Calculated properties

Y<sub>2</sub>Ni<sub>3</sub>IrSi<sub>4</sub> (No. 115)
functional: DFT (r2SCAN)
atomic volume: 15 A^3/atom

Ca<sub>3</sub>Mg<sub>3</sub>N<sub>4</sub> (No. 5)
functional: DFT-LDA
atomic volume: 15 A^3/atom

Ba<sub>2</sub>AsF<sub>7</sub> (No. 15)
functional: DFT (r2SCAN)
atomic volume: 17 A^3/atom

Mg0.733Zn0.267SiAs2 (I-42d), random alloy
functional: DFT (r2SCAN)
atomic volume: 23 A^3/atom

Rb3NbSeTe3 (R3m)
functional: optB88-vdW
atomic volume: 41 A^3/atom

Y<sub>2</sub>Ag<sub>2</sub>Ga (No. 65)
functional: hybrid DFT (HSE06)
atomic volume: 23 A^3/atom

Rb3Se2S (P-62m)
functional: r2SCAN+rVV10
atomic volume: 37 A^3/atom

cristobalite-like BPO<sub>4</sub>
functional: revTPSS
atomic volume: 11 A^3/atom
expt.: volume = 10.38 Å³/atom (diffraction)

Hf<sub>3</sub>Pd<sub>4</sub>Si<sub>4</sub> (No. 71)
functional: vdW-DF2
atomic volume: 17 A^3/atom

Hg3AsS4Cl (P63mc)
functional: r2SCAN+rVV10
atomic volume: 24 A^3/atom

Zr3Ni3As4 (I-43d)
functional: DFT (r2SCAN)
atomic volume: 16 A^3/atom

ordered NaBa<sub>0.5</sub>Sr<sub>0.5</sub>Bi (No. 115)
functional: PET-OMAD-S (machine-learned potential)
atomic volume: 40 A^3/atom

Ca<sub>2</sub>Ir<sub>3</sub>O<sub>8</sub> (No. 12)
functional: DFT (r2SCAN)
atomic volume: 13 A^3/atom

CuAuBi<sub>3</sub> (No. 11)
functional: DFT (PBEsol)
atomic volume: 25 A^3/atom

Bi<sub>2</sub>Mg<sub>9</sub>O<sub>9</sub> (No. 67)
functional: DFT (r2SCAN)
atomic volume: 13 A^3/atom

TiTa<sub>2</sub>Nb<sub>2</sub> (No. 12)
functional: r2SCAN+SOC
atomic volume: 18 A^3/atom

ordered Mg<sub>0.5</sub>Cd<sub>0.5</sub>S<sub>0.5</sub>Te<sub>0.5</sub> (No. 156), -0.5% [0001] uniaxial strain
functional: DFT (PBEsol)
atomic volume: 28 A^3/atom

KIrF<sub>5</sub> (No. 15)
functional: DFT (r2SCAN)
atomic volume: 15 A^3/atom

MgAg<sub>7</sub>Al<sub>4</sub> (No. 164)
functional: DFT (r2SCAN)
atomic volume: 17 A^3/atom

HoRuB<sub>4</sub> (No. 55)
functional: DFT (r2SCAN)
atomic volume: 10 A^3/atom

ordered In<sub>0.625</sub>Ga<sub>0.125</sub>Al<sub>0.25</sub>As (No. 38)
functional: r2SCAN+rVV10
atomic volume: 26 A^3/atom

TaAu<sub>5</sub> (No. 12)
functional: DFT (PBEsol)
atomic volume: 17 A^3/atom

Cs4Sb2O5 (Cm)
functional: r2SCAN+rVV10
atomic volume: 26 A^3/atom

AgTaCl<sub>6</sub> (No. 148)
functional: HISS
atomic volume: 26 A^3/atom